DFT results

Calculations on ZnCu5Se [P4/mmm] with DFT-PBEsol yield a bulk modulus of 123 GPa.
With DFT-r2SCAN, we obtain for Zn2LaCa [Fm-3m] a bulk modulus of 45 GPa.
With r²SCAN+rVV10, we obtain for SnHgAg2Te2Se2 [C2] a bulk modulus of 36 GPa.
Calculations on AlB2-type tantalum diboride [P6/mmm] with vdW-DF-cx yield a bulk modulus of 312 GPa. Measurements on TaB2 (P6/mmm) find a bulk modulus of 336.3 GPa (AlB2-type hexagonal, powder, equation of state from high-pressure X-ray diffraction).
With DFT-HSE06, we obtain for LaRuRhP2 [I-4m2] a bulk modulus of 134 GPa.
Calculations on AgCo2Hf2 [P4/mbm] with DFT-PBEsol yield a bulk modulus of 162 GPa.
Calculations on Rh5CaAs3 [Cmcm] with DFT-r2SCAN yield a bulk modulus of 156 GPa.
With DFT-r2SCAN, we obtain for MgTa2P6O21 [P21/c] a bulk modulus of 38 GPa.
With DFT-r2SCAN, we obtain for Au4CuBa2Ge3 [P-4m2] a bulk modulus of 75 GPa.
Calculations on Pd8Ir [I4/mmm] with DFT-r2SCAN yield a bulk modulus of 196 GPa.
Calculations on Zn2V5 [I4/mmm] with DFT-r2SCAN yield a bulk modulus of 131 GPa.
With r²SCAN+rVV10, we obtain for SrYSb [I4/mmm] a bulk modulus of 42 GPa.
With DFT-r2SCAN, we obtain for Sc5As2S [Pnma] a bulk modulus of 96 GPa.
With DFT-r2SCAN, we obtain for SnPdCa2 [Amm2] a bulk modulus of 39 GPa.
With DFT-PBEsol, we obtain for Hg3Cd3Se2TeS3 [Cm] a bulk modulus of 53 GPa.
With r²SCAN+rVV10, we obtain for VTa [Pm-3m] a bulk modulus of 172 GPa.
Calculations on Ca4Bi2O9 [P-3c1] with DFT-r2SCAN yield a bulk modulus of 110 GPa.
With DFT-r2SCAN, we obtain for PdIrRhNi [P4mm] a bulk modulus of 244 GPa.
Calculations on Ag2Zn9In [R-3m] with DFT-r2SCAN yield a bulk modulus of 84 GPa.
With DFT-r2SCAN, we obtain for Zr6CoSe2 [P-62m] a bulk modulus of 128 GPa.
Calculations on Zn3Rh4Zr [P4/mmm] with DFT-r2SCAN yield a bulk modulus of 192 GPa.
With PET-OMat-S (machine-learned potential), we obtain for InFeSc2 [P4/mmm] a bulk modulus of 82 GPa.
With r²SCAN+U, we obtain for La2ScVO6 [P21/c] a bulk modulus of 171 GPa.
Calculations on CoGaAl [P42/mmc] with SevenNet-l3i5 (machine-learned potential) yield a bulk modulus of 130 GPa.
With DFT-r2SCAN, we obtain for tin niobate (SnNb2O6) [C2/c] a bulk modulus of 112 GPa.
With DFT-r2SCAN, we obtain for RuAuZn [P4/nmm] a bulk modulus of 171 GPa.
With DFT-r2SCAN, we obtain for AlZrMn2 [Fm-3m] a bulk modulus of 86 GPa.
With DFT-r2SCAN, we obtain for GaY2Si [P21/m] a bulk modulus of 82 GPa.
Calculations on Y3Co2B2N3 [I4/mmm] with DFT-r2SCAN yield a bulk modulus of 199 GPa.
With DFT-r2SCAN, we obtain for Sc2WRuC3 [Cm] a bulk modulus of 182 GPa.
Calculations on CaRhNiSi2 [I-4m2] with SevenNet-l3i5 (machine-learned potential) yield a bulk modulus of 113 GPa.
Calculations on InSr2NaI4Br2 [P1] with DFT-PBEsol yield a bulk modulus of 17 GPa.